Computed values

CdZnSeTe (P3m1) by PET-OMAD-S (machine-learned potential) -> heat of formation -0.43 eV per atom
Cs3LaV2O8 (P-3m1) by r²SCAN+rVV10 -> heat of formation -2.82 eV per atom
Rh2P (Fm-3m) by DFT (PBE) -> heat of formation -0.76 eV per atom
orthorhombic LiInSe2 by DFT (r2SCAN) -> heat of formation -1.05 eV per atom
SrAu2Hg (Fm-3m) by DFT (r2SCAN) -> heat of formation -0.52 eV per atom
SnF2 (P-3m1) by DFT (r2SCAN) -> heat of formation -2.19 eV per atom; vs measured: SnF2 (C2/c): formation enthalpy -648.5 kJ/mol, or -2.24 eV/atom (298.15 K)
rock-salt LaP (Fm-3m) by DFT (r2SCAN) -> heat of formation -1.82 eV per atom; vs measured: formation enthalpy -72.2 kcal/mol (NaCl type)
KAsS2 (R-3m) by PET-OMat-S (machine-learned potential) -> heat of formation -0.54 eV per atom
TlAgCdSe2 (P3m1) by r²SCAN+rVV10 -> heat of formation -0.44 eV per atom
spinel AgInCr4S8 by DFT (r2SCAN) -> heat of formation -0.95 eV per atom
NaBrF2 (I-4m2) by DFT (r2SCAN) -> heat of formation -1.73 eV per atom
Al2Se3 (Cc) by r²SCAN+rVV10 -> heat of formation -0.99 eV per atom; vs measured: formation enthalpy -566.8 kJ/mol, or -1.175 eV/atom (powder, 298 K, tabulated standard enthalpy of formation)
CoMn3Te4 (I-42m) by r²SCAN+rVV10 -> heat of formation -0.39 eV per atom
KPF6 (R-3) by r²SCAN+rVV10 -> heat of formation -3.07 eV per atom; vs measured: KPF6 (phase not stated): formation enthalpy -2350.6 kJ/mol
RbFeF4 (I41/a) by r²SCAN+U -> heat of formation -2.75 eV per atom
B3As2Sb (I-4m2) by PET-OMAD-S (machine-learned potential) -> heat of formation 0.15 eV per atom
LaMgSnH (P4/nmm) by DFT (r2SCAN) -> heat of formation -0.73 eV per atom
Pb4Fe3O8Cl (P4/mmm) by r²SCAN+U -> heat of formation -1.50 eV per atom
KV3O5 (P21) by r²SCAN+U -> heat of formation -2.38 eV per atom
HfZr2N3 (I4/mmm) by DFT-LDA -> heat of formation -2.19 eV per atom
SrCaN (R3m) by DFT (r2SCAN) -> heat of formation -0.77 eV per atom
MgZn(OH)4 (P-3m1) by HSE06+D3 -> heat of formation -1.54 eV per atom
GaPSeS3 (P21/c) by r²SCAN+rVV10 -> heat of formation -0.47 eV per atom
PbCdF6 (R-3) by r²SCAN+rVV10 -> heat of formation -2.27 eV per atom